SevenNet-0 (machine-learned potential) predicts that TiPdNiAu (space group I-4m2) has a lowest zone-centre optic mode frequency (negative when imaginary) of 117.3 1/cm.

r2SCAN+rVV10 predicts that RbAgPuSeS₂ (space group P2₁/m) has a normalized first moment of the occupied Pu 5f projected density of states about EF of -1.70 eV, a Se 4p orbital occupancy per atom of 4.7, a normalized first moment of the occupied Se 4p projected density of states about EF of -2.22 eV, a S 3p orbital occupancy per atom of 4.6 and a normalized first moment of the occupied S 3p projected density of states about EF of -2.64 eV.

HSE06 predicts that Ga₂InB₂P₅ (space group Cm) has a volume per atom of 17.3 Å³/atom.

PBEsol gives AgAlSe₂ (space group P-4m2) ((001) biaxial strain, ε = +1.2%) a calculated minimum vertical band gap of 0.610 eV. Measurements on unstrained AgAlSe2 (I-42d) find a band gap of 2.55 eV.